{"formula": "InS6Sc3", "sg": "R3", "case": "holes", "xc": "r2SCAN+SOC", "S (300 K, doping 1e+18 cm⁻³) [μV/K]": 493, "S (300 K, doping 1e+19 cm⁻³) [μV/K]": 303, "S (300 K, doping 1e+20 cm⁻³) [μV/K]": 156, "S (300 K, doping 1e+21 cm⁻³) [μV/K]": 78}
{"formula": "CaSnO3", "sg": "R-3", "case": "-4.5% biaxial strain in the (0001) plane, other dimensions held", "xc": "rigid-ion Morse (force field)", "strain energy Es [meV per atom]": 67.31, "average in-plane stress (σxx + σyy)/2 (tensile > 0) [GPa]": -19.76}
{"formula": "MoNbO6Sn", "sg": "P4_2nm", "case": "600 K", "xc": "r2SCAN+U", "cutoff frequency for 50% of the phonon heat transport in 100 nm grains [cm-1]": 105, "cutoff frequency for 90% of the phonon heat transport in 100 nm grains [cm-1]": 243}
{"formula": "AuPt2", "sg": "Immm", "xc": "PBEsol", "near-Fermi-level density of states (DOS, window half-width ≈ 0.2 eV) [states/eV per atom]": 1.349, "⟨vF⟩ [10⁵ m/s]": 3.497, "free-carrier plasma energy averaged over all directions [eV]": 6.796, "direction-averaged ρλ [10⁻¹⁶ Ω m²]": 5.742}
{"formula": "Ba3In4Sn2", "sg": "C2/m", "xc": "r2SCAN", "worst-axis ρ0λ [×10⁻¹⁶ Ω m²]": 89.4}
{"formula": "C10H14O3S2", "sg": "P2_1", "xc": "HSE06", "theoretical E_gap [eV]": 3.63}
{"formula": "LiNbO3-type ZnSnO3", "sg": "R3c", "case": "(01-12) surface", "xc": "r2SCAN", "remark": "may be polar", "surface formation energy [J/m^2]": 1.59}
{"formula": "Cu2F6La", "sg": "C2/m", "xc": "r2SCAN", "average phonon frequency [cm-1]": 207, "Debye temperature θD from the average phonon frequency [K]": 397, "largest frequency gap in the phonon band structure [cm-1]": 13, "zero-point energy [meV per atom]": 38.5, "constant-volume specific heat capacity at 298 K [J/g·K]": 0.534}
{"formula": "cubic lanthanum aluminum oxide", "experiment": "LaAlO3 (R-3c): bulk modulus = 195.8 GPa (average of Carpenter et al.'s measured elastic constants)", "xc": "r2SCAN", "bandgap pressure coefficient αP [meV/GPa]": 10.2, "theoretical ∂Eg/∂(ln V) [eV]": -2.16, "theoretical dE_g^dir/d ln V [eV]": -1.05, "hydrostatic bulk modulus [GPa]": 212}
{"formula": "Br5ClCsInZn", "sg": "P1", "xc": "LDA", "effective mass of electrons [m₀]": 0.50}
{"formula": "C9H10NO9Tb", "sg": "P-1", "xc": "r2SCAN+rVV10", "remark": "4f levels left out", "area-normalized exfoliation energy [meV Å⁻²]": 42.9, "E_exf per atom [meV per atom]": 43, "monolayer ionization potential [eV]": 4.97, "electron affinity (EA) of a single layer [eV]": 1.81}
{"formula": "GeIn2Te", "sg": "I-42d", "case": "(001)-plane biaxial strain: -0.8%", "xc": "PBEsol", "strain energy Es [meV per atom]": 0.738, "average in-plane stress (σxx + σyy)/2 (tensile > 0) [GPa]": -0.462}
{"formula": "alpha-quartz germanium oxide", "sg": "P3_121", "experiment": "volume = 13.53 Å³/atom (diffraction)", "xc": "PBE+D3", "cell volume per atom [Å³ per atom]": 13.7}
{"formula": "α-zirconium sulphate", "case": "300 K", "xc": "r2SCAN", "CV per unit volume [MJ/(m³ K)]": 2.22}
{"formula": "Li5Tl2", "sg": "R-3m", "xc": "rVV10", "near-Fermi-level density of states (DOS, window half-width ≈ 0.4 eV) [states/eV per atom]": 0.351}
{"formula": "Pd4ScYZn2", "sg": "R-3m", "xc": "r2SCAN", "stiffness coefficient c11 [GPa]": 175, "stiffness coefficient c12 [GPa]": 108, "stiffness coefficient c13 [GPa]": 86.8, "stiffness coefficient c33 [GPa]": 97.2, "stiffness coefficient c44 [GPa]": 29.8, "stiffness coefficient c14 [GPa]": -23.6}